DFT results

Formula & Space group & Case & Method & Remark & Result & measured \\
\hline
PtCs₂IClBr₂ & No. 6 & - & HSE06 & - & Hill-averaged shear modulus GH 4.91 GPa; aggregate Young's modulus Y (VRH) 12.26 GPa; E_mix (ref. Cs₂PtCl₂Br₂ and Cs₂PtI₂Br₂, both Pmm2) 1.448 meV per atom; Poisson's ratio νH in the Hill approximation 0.249; polycrystalline longitudinal sound velocity 1.866 km/s; transverse elastic wave velocity in the polycrystal 1.079 km/s & - \\
zincblende Si₀.₅Ge₀.₅ & - & oxygen interstitial next to an oxygen interstitial, alloy with ordered site occupancy & r²SCAN & - & binding energy (positive if bound) for Oᵢ× + Oᵢ× ⇌ (Oᵢ–Oᵢ)× 0.58 eV & - \\
MgSO4 & Cmcm & neutral O vacancy, site 8f at 0 0.25 0.06, O-rich & r²SCAN & - & formation energy of the unrelaxed defect 3.35 eV; ΔM_tot 0.0 Bohr magnetons & - \\
SrNb₄O₆(001)/Ru(101̄0) interface & - & - & r²SCAN+rVV10 & - & ideal work of separation 2.60 J/m²; shortest interatomic distance across the interface 2.20 Å; contact potential difference Φ(SrNb₄O₆) − Φ(Ru) -1.85 eV & - \\
IrSbSe₄ & No. 12 & - & r²SCAN+rVV10 & - & average phonon frequency of the Ir atoms 149 cm^-1; average phonon frequency of the Sb atoms 146 cm^-1; average phonon frequency of the Se atoms 167 cm^-1 & - \\
Hf₅K₄O₁₂ & No. 164 & - & r²SCAN & - & ΔHf -3.2 eV per atom & - \\
InNa₂SbCl₆ & No. 146 & - & r²SCAN+rVV10 & - & formation energy relative to the convex hull 134 meV per atom; energy of cohesion 3.02 eV per atom; ρ 2.96 g/cm³; ΔEf with SOC -1.453 eV per atom & - \\
CoV₅P₆O₂₄ & No. 1 & - & r²SCAN+U & - & formation energy relative to the convex hull 63 meV per atom; ρ 3.43 g/cm³ & - \\
YAlTe3 & Ama2 & - & r²SCAN and r²SCAN+rVV10 & - & static k value 10 & - \\
In₂GeSe & No. 122 & neutral germanium vacancy, germanium chemical potential at its upper limit & r²SCAN+rVV10 & - & E_f 2.1 eV & - \\
ZrNiCu & Cmcm & - & r²SCAN & - & elastic tensor component C44 44.2 GPa; elastic tensor component C55 88.2 GPa; elastic tensor component C66 69.2 GPa & - \\
Zn₄Ca₅Ge & No. 123 & - & r²SCAN & - & reflectivity (450 nm) 55 %; reflectivity (550 nm) 56 %; reflectivity (633 nm) 57 %; reflectivity (650 nm) 57 % & - \\
Mg6CrS8 & Fm-3m & - & r²SCAN with spin–orbit coupling & - & orbital moment of Cr for a-axis magnetisation -0.032 Bohr magnetons & - \\
Sr₆N₂Te₃ & No. 139 & - & HSE06 & - & high-frequency dielectric constant ε∞ 5.51; refractive index (RI) 2.35; birefringence 0.061; reflectance in the transparent region below the gap 0.162; electronic polarizability volume 48.1 Å³ per formula unit & - \\
Ge₂TeO₆ & No. 162 & - & r²SCAN & - & ΔHf -1.5 eV per atom & - \\
scheelite ZrGeO₄ & - & - & LDA & - & cell volume per atom 10 A^3/atom & volume 10.41 Å³/atom (diffraction) \\
Co₂CdS₃ & No. 9 & - & r²SCAN & - & max. atomic moment 2.26 Bohr magnetons; magnetic polarization J 0.00 T; min(E_non-FM) − EFM -132 meV per magnetic atom & - \\
In₃ZnN₄ & No. 215 & - & r²SCAN & - & theoretical electronic band gap 0.0 eV & - \\
Li2PdP2O7 & Imma & - & r²SCAN & - & formation energy relative to the convex hull 7 meV per atom; energy of cohesion 4.97 eV per atom; ρ 3.27 g/cm³ & - \\
PuSr₂KCl₈ & No. 10 & - & r²SCAN+rVV10 & - & density-of-states mass of conduction electrons 15 m_e; electron effective density of states (Nc) at 300 K 1.4e+21 cm⁻³; energy difference from the first conduction band to the next with the same spin 0.05 eV; absolute energy difference between the majority- and minority-spin conduction band edges 1.65 eV; valence-band density-of-states effective mass 21 m_e; effective DOS Nv (T = 300 K) 2.4e+21 cm⁻³ & - \\
Th6Si2PTe3 & C2/m & - & r²SCAN+rVV10 & - & DOS at EF 0.56 per eV per atom & - \\
MnFe2Ga3 & Cmmm & - & r²SCAN & - & elongation of the equilibrium morphology 1.1; flatness of the equilibrium crystal shape 1.01; weighted surface energy of the Wulff shape 1.27 J/m²; energy of formation of a 5 nm nanocrystal -0.011 eV per atom; sphericity Ψ of the equilibrium particle shape 0.88 & - \\
ordered Na₀.₅Li₀.₅O & No. 187 & - & r²SCAN & - & relative permittivity εr (electronic contribution, averaged over directions) 2.611; long-wavelength index of refraction (isotropic average) 1.616 & - \\
(101̄0) PtFeSbO₆ surface & No. 163 & PtO₂ (out of PtSbO₄) termination above SbO₂ (out of PtSbO₄) and Fe₂O₄, from the bulk band edges & r²SCAN+U & - & surface EA 4.8 eV & - \\
AuGeTeO6 & C2/c & - & r²SCAN & - & formation energy relative to the convex hull 72 meV per atom; energy of cohesion 3.93 eV per atom; ρ 7.41 g/cm³; ΔEf with SOC -0.967 eV per atom & - \\
CaP & No. 189 & evaluated at temperature T = 600 K & r²SCAN & - & third- to second-order force ratio F3/F2 in percent at classical thermal displacements 29; percentage of the inverse lifetime of heat-carrying phonons due to four-phonon collisions 12; percent of lattice heat conduction due to interband phonon tunneling 10 & - \\
Sn₃Ca & No. 166 & - & r²SCAN & - & ρ 5.18 g/cm³; decomposition energy (negative if stable) 67 meV per atom; electronic density of states at the Fermi level N(EF) 0.12 per eV per atom & Sn3Ca (Pm-3m): density 6.01 g/cm³ (273 K) \\
(101̄2) NiAs-type BaO surface & - & Ba termination above 2 O, from the bulk band edges & HSE06 & - & valence band maximum below the vacuum level 3.9 eV & BaO (Fm-3m): surface ionisation energy 5 eV (photoemission threshold) \\
CuTlRbI₃ & No. 63 & - & r²SCAN+rVV10 & - & ⟨q_Bader⟩(Rb) 0.82 e; ⟨q_Bader⟩(Tl) 0.59 e; ⟨q_Bader⟩(Cu) 0.36 e; ⟨q_Bader⟩(I) -0.59 e & - \\
TiSrO₃ & No. 99 & titanium vacancy & r²SCAN with HSE06 band edges & further charges may be stable; By its imaginary polar vibration the perfect crystal would distort at 0 K, and these numbers are for the undistorted form & unpaired electron count at charge +2 0.00; unpaired electron count at charge +1 1; unpaired electron count at charge -4 0.00 & - \\
BiIn₃Ni₂ & No. 42 & - & PBEsol+DMFT & - & largest paramagnetic-state d-shell local moment at long times 0.065 Bohr magnetons; max. instantaneous d moment 0.969 Bohr magnetons; mass enhancement factor 1.195 & - \\
CuPt₂ScSr & No. 119 & - & r²SCAN & - & plasma energy 3.27 eV; rms electron group velocity at EF 3.91 ×10⁵ m/s; ρλ 20.5 ×10⁻¹⁶ Ω m²; minimum unscreened plasma frequency 3.18 eV; maximum Drude plasma frequency 3.44 eV; best-axis ρλ 16.6 ×10⁻¹⁶ Ω m² & - \\